triclinic CoNb4Rh5 in P-1 by r2SCAN meta-GGA -> volume per atom 15.0 A^3/atom
KPd2O3 in R-3m by r2SCAN meta-GGA -> distance to the convex hull 0.0 meV atom⁻¹, cohesive energy (E_coh) 3.85 eV atom⁻¹, ρ_calc 5.00 g/cm^3
LuPtAs in P63/mmc by r2SCAN meta-GGA -> average interband contribution to Im(ε) in the 800–2500 nm range 24
tetragonal MoV4 in I4/m by DFT-LDA -> DOS within ~0.4 eV of E_F 1.356 states/eV per atom
monoclinic NSn2Sr2 in P21/m by r²SCAN+rVV10 -> shear modulus 22.5 GPa, E 57.8 GPa, negative ratio of transverse to axial strain 0.29, ρ_calc 5.20 g/cm^3, bulk modulus B 43.8 GPa, universal anisotropy index A^U 1.1
titanium dioxide(B), positive charge carriers (holes) by r²SCAN+SOC (remark: The holes are so heavy that they may hop rather than move in bands, which the calculation assumes) -> thermoelectric power (TEP) at 600 K with doping of 1e+18 per cubic centimetre 851 μV/K, thermoelectric power (TEP) at 600 K with doping of 1e+19 per cubic centimetre 653 μV/K, thermoelectric power (TEP) at 600 K with doping of 1e+20 per cubic centimetre 455 μV/K, thermoelectric power (TEP) at 600 K with doping of 1e+21 per cubic centimetre 259 μV/K
amorphous Si50B40P10 oxide by r²SCAN+rVV10 (remark: a learned potential made the glass) -> harmonic specific heat at 100 K 0.289 kJ/(kg K), harmonic specific heat at 150 K 0.437 kJ/(kg K), harmonic specific heat at 200 K 0.567 kJ/(kg K), harmonic specific heat at 250 K 0.680 kJ/(kg K), harmonic specific heat at 300 K 0.777 kJ/(kg K), harmonic specific heat at 400 K 0.932 kJ/(kg K)
monoclinic Bi4Ni2Rh in C2/m by r2SCAN meta-GGA -> E_form -0.06 eV atom⁻¹
MoAl5 in P6322, holes by r²SCAN+SOC (remark: The undoped crystal's own electrons and holes change the coefficient by 10 μV/K or more up to 10²¹ per cm³ at 300 K, up to 10²¹ at 600 K and up to 10²¹ at 900 K, and the second set's often at heavier doping and lower temperature too. Those values, of which some even have their sign reversed, hang on the overlap, and on giving electrons and holes the same relaxation time. HSE06 gives these bands no gap) -> thermoelectric power (TEP) at 900 K with doping of 1e+18 per cubic centimetre -2 μV/K, thermoelectric power (TEP) at 900 K with doping of 1e+19 per cubic centimetre -2 μV/K, thermoelectric power (TEP) at 900 K with doping of 1e+20 per cubic centimetre -2 μV/K, thermoelectric power (TEP) at 900 K with doping of 1e+21 per cubic centimetre -4 μV/K
NaCl-type barium sulfide by revPBE+D3 -> bulk modulus K 43 GPa [lab value: bulk modulus 55.1 GPa (high-pressure X-ray diffraction)]
monoclinic AcBa2O6U in P21/c by r²SCAN+U -> electron DOS effective mass 1.8 mₑ, N_c at 300 K 6.1e+19 cm^-3, gap to the next-higher conduction band in the same spin channel 0.00 eV, energy separation to the opposite-spin conduction band minimum 0.21 eV, hole density-of-states effective mass 28 mₑ, effective valence band density of states (300 K) 3.8e+21 cm^-3
tetragonal Ca5Pd2Si in I4/mcm by r2SCAN meta-GGA -> E_form -0.56 eV atom⁻¹
tetragonal GeLaPRu2 in I4mm by r2SCAN meta-GGA -> imaginary part of the interband dielectric function at 0.5 eV 16, imaginary part of the interband dielectric function at 0.75 eV 22, imaginary part of the interband dielectric function at 1 eV 21, imaginary part of the interband dielectric function at 1.25 eV 15, imaginary part of the interband dielectric function at 1.5 eV 13, imaginary part of the interband dielectric function at 2 eV 15
Hf2V2O8(SO4) in Cc by r²SCAN shifted to the HSE06 gap -> absorption threshold for vertical transitions at α = 1 μm⁻¹ 4.80 eV, calculated absorption threshold measured from the band-gap energy 0.21 eV, absorption threshold for vertical transitions at α = 10 μm⁻¹ 4.96 eV, absorption coefficient at 589 nm from direct transitions 0.00 per μm, η_max of an ideal 0.5 μm thick solar cell (direct transitions only) 0.0 %
monoclinic Al6CoNiRh4 in C2/m by DFT (PBEsol) -> elastic Debye temperature θ_D 456.2 K
wurtzite AlN in P63mc, B on Al's site next to Li on Al's site by PBE0 (remark: the host may rearrange around B_Al–Li_Al(+2); the host may rearrange around B_Al–Li_Al(+1)) -> ε(2+/+) − E_v 0.72 eV
In0.631Ga0.369P in F-43m, substitutionally disordered alloy by r²SCAN+rVV10 -> E_form -0.39 eV atom⁻¹
trigonal iron(II) bromide in P-3m1 by DFT (PBEsol) -> volume per atom 24.2 A^3/atom [lab value: volume 25.63 Å³/atom (293 K, diffraction)]
trigonal Sc4Te9Y2 in P-3c1 by r²SCAN+rVV10 -> distance to the convex hull 52 meV atom⁻¹, cohesive energy (E_coh) 4.68 eV atom⁻¹, ρ_calc 5.24 g/cm^3, SOC-corrected formation energy -1.462 eV atom⁻¹
monoclinic F6FeY in C2/m by r²SCAN+U+rVV10 -> n(Y 4d) per atom summed over filled states 0.9, centre of gravity of the occupied Y 4d states with respect to the top of the valence band -2.78 eV, n(Fe 3d) per atom summed over filled states 5.5, centre of gravity of the occupied Fe 3d states with respect to the top of the valence band -4.99 eV, n(F 2p) per atom summed over filled states 5.6, centre of gravity of the occupied F 2p states with respect to the top of the valence band -2.07 eV
monoclinic As4HfNi3PdTiZr in Pm by r2SCAN meta-GGA -> As 4p PDOS at E_F (states/eV/As atom) 0.064
hexagonal Au2LaPd3 in P6/mmm by DFT (PBEsol) -> volume per atom 18.9 A^3/atom
orthorhombic CrFeIr2 in Pmmm by AM05 (remark: doubtful: it relaxed to a cell whose proportions differ from the given one's by over 8%) -> DOS within ~0.2 eV of E_F 1.041 states/eV per atom, mean Fermi velocity ⟨v_F⟩ 3.349 10⁵ m/s, spin polarization near the Fermi level 0.78 %, highest spin moment of any atom 2.208 Bohr magnetons
orthorhombic O4TaV in Cmmm by r²SCAN+U -> electron DOS effective mass 1.4 mₑ, N_c at 300 K 4.1e+19 cm^-3, gap to the next-higher conduction band in the same spin channel 0.18 eV, effective mass (holes) 3.1 mₑ, hole density-of-states effective mass 3.0 mₑ, effective valence band density of states (300 K) 1.3e+20 cm^-3